bütschliite K2CaC2O6 was studied in rev-vdW-DF2, where its bulk modulus B0 equals 52 GPa. When it is measured, the bulk modulus is 46.9 GPa (single crystal, 295 K, single-crystal and powder synchrotron XRD in a diamond anvil cell).